Simulation summary

crystal	space group	case	method	remark	result	lab value
BaMg2In2	P4/mmm, No. 123	-	DFT (r2SCAN)	-	volume 30 Å³/atom	-
CsBaBiCl6	P-31c, No. 163	-	r2SCAN+rVV10	-	energy above hull 97 meV/atom; cohesive energy 3.53 eV/atom; density 3.32 g/cm³; formation energy with spin-orbit coupling -1.985 eV/atom	-
Ca3Co4Si4	I-43m, No. 217	-	DFT (r2SCAN)	-	formation energy -0.5 eV/atom	-
Sr2RhIrO8	P-1, No. 2	-	DFT (r2SCAN)	-	Neel temperature 8.9 K; mean field temperature 14 K; Curie Weiss temperature -19 K; magnon bandwidth 4.2 meV; fastest magnon speed 3.0 km/s; slowest magnon speed 0.76 km/s	-
NiZnSi	P42/mmc, No. 131	-	SevenNet-0 (machine-learned potential)	-	lowest optical phonon at the zone centre (negative if imaginary) -80.52 cm⁻¹	-
C18H18Cl2N2	P21/c, No. 14	-	r2SCAN+rVV10	-	field gradient Vzz (N) -9.11 ×10²¹ V/m²; field gradient's asymmetry (N) 0.18; quadrupole coupling size (N) 4.50 MHz; highest NQR line (N) 3.58 MHz; field gradient Vzz (Cl) 34.0 ×10²¹ V/m²; field gradient's asymmetry (Cl) 0.14	-
MgGeO3 ilmenite	-	-2% uniaxial strain along [0001]	r2SCAN0	-	computed smallest direct gap 7.229 eV	unstrained MgGeO3 (Pbca): optical gap = 5.68 eV (polycrystal, 295 K, diffuse reflectance)
Zr2MoC2	P4/mbm	-	DFT (PBEsol)	-	density of states within about 0.2 eV of the Fermi level 0.279 states/eV per atom	-
Ag2Al2TeSe3	C2, No. 5	-	r2SCAN+rVV10 and r2SCAN	-	electron Frohlich coupling 0.336; electron polaron binding 11 meV; electron polaron mass 0.17 m_e; hole Frohlich coupling 0.647; hole polaron binding 20 meV; mean longitudinal polar phonon 31 meV	-
HgCdSe2	P3m1, No. 156	-	r2SCAN + SOC	The undoped crystal's own electrons and holes change the coefficient by 10 μV/K or more up to 10¹⁹ per cm³ at 300 K, up to 10¹⁹ at 600 K and up to 10²⁰ at 900 K, and the second set's often at heavier doping and lower temperature too. Those values, of which some even have their sign reversed, hang on the gap, and on giving electrons and holes the same relaxation time. r2SCAN usually makes a gap too narrow. HSE06 gives these bands a gap of 0.47 eV	undoped Seebeck coefficient (300 K) -118 μV/K; undoped Seebeck coefficient (600 K) -100 μV/K; undoped Seebeck coefficient (900 K) -91 μV/K	-
Co2C	Pnnm, No. 58	-	hybrid DFT (HSE06)	-	computed band gap 0.0 eV	-
Ti3Ru2CoAl3	P-62m	-	DFT (PBEsol)	-	elastic constant C33 233.6 GPa; elastic constant C44 68.04 GPa; Poisson's ratio (Hill average) 0.340; longitudinal speed of sound in a polycrystal 6.395 km/s; transverse speed of sound in a polycrystal 3.151 km/s; elastic Debye temperature 433.9 K	-
LaIrSn	P-62m, No. 189	(21-31) face	DFT (r2SCAN)	-	surface energy 1.1 J/m2	-
cubic AcH2(110) on top of cubic GaAs(110)	-	-	r2SCAN+rVV10 with HSE06 band edges	this method failed a lab check: a barrier's change between two metals on one substrate	electron barrier 0.788 eV; hole barrier 0.518 eV	-
GdFeB4	Pbam, No. 55	-	DFT (r2SCAN)	-	volume 10 Å³/atom	-
Hf2NiPd3Al2	P3m1, No. 156	-	DFT (r2SCAN)	-	field gradient Vzz (Ni) -2.37 ×10²¹ V/m²; field gradient's asymmetry (Ni) 0.00; quadrupole coupling size (Ni) 9.28 MHz; highest NQR line (Ni) 4.64 MHz	-